DFT results

r²SCAN run on MgScAlO4 [#160] finished: VB1–VB2 splitting = 0.19 eV
r2SCAN+rVV10 shifted to the HSE06 gap run on Ag3VSe4 [#31] finished: calculated offset of the absorption onset above the band gap = 0.37 eV, direct-transition absorption onset at α = 10 × 10⁴ cm⁻¹ = 1.57 eV, α at 589 nm (direct transitions only) = 36 per μm, ideal PCE at 0.5 μm absorber thickness (direct transitions only) = 22.4 %
r²SCAN run on NaCaIrH6 [#216] finished: ΔE_hull = 0.0 meV per atom, crystal binding energy relative to isolated atoms = 3.35 eV/atom, mass per unit volume = 4.70 g/cm³, ΔHf (incl. SOC) = -0.647 eV/atom
r²SCAN run on Ag2MoO4 [#227] finished: volume = 14.3 Å³/atom; vs observed: volume 14.45 Å³/atom (298 K, diffraction)
PET-OMAD-S (machine-learned potential) run on ordered Ga1.5Al0.5NAs [#8] finished: lowest optical phonon frequency at Γ (imaginary shown as negative) = 55.50 1/cm
r2SCAN+U run on CsFe(HPO4)F2 [#20] finished: ⟨q_Bader⟩(Cs) = 0.93 e, ⟨q_Bader⟩(Fe) = 2.10 e, ⟨q_Bader⟩(H) = 0.67 e, ⟨q_Bader⟩(P) = 3.89 e, ⟨q_Bader⟩(O) = -1.51 e, ⟨q_Bader⟩(F) = -0.78 e
r2SCAN+rVV10 run on SrMn2P2 [P-3m1] finished: mass per unit volume = 4.13 g/cm³, crystal binding energy relative to isolated atoms = 4.17 eV/atom
r²SCAN run on CaMgIn5 [#123] finished: real dielectric function ε1(633 nm) = -21, imaginary part of the dielectric constant at a wavelength of 633 nm = 15
r²SCAN run on Y3Mg2Ir3Zn [#38] finished: shear modulus μ = 41.6 GPa, elastic modulus (E) = 110 GPa, negative ratio of transverse to axial strain = 0.33, mass per unit volume = 8.88 g/cm³, bulk modulus −V(∂P/∂V) = 105 GPa, universal anisotropy index (5G_V/GR + KV/KR − 6) = 0.34
r²SCAN run on Y3Fe7Ga2 [R-3m] finished: number of 4p electrons per gallium atom in filled states = 2.6, band center ε_4p − EF of occupied Ga states = -3.00 eV
r2SCAN+rVV10 run on BeB2N2 [#166] finished: net magnetic moment μ = 0.00 Bohr magnetons per atom
r2SCAN+rVV10 run on CrTaTe4 [#12] finished: unsigned quadrupole coupling constant (QCC) of Ta = 1190 MHz, position of the highest-frequency peak in the tantalum NQR spectrum = 244 MHz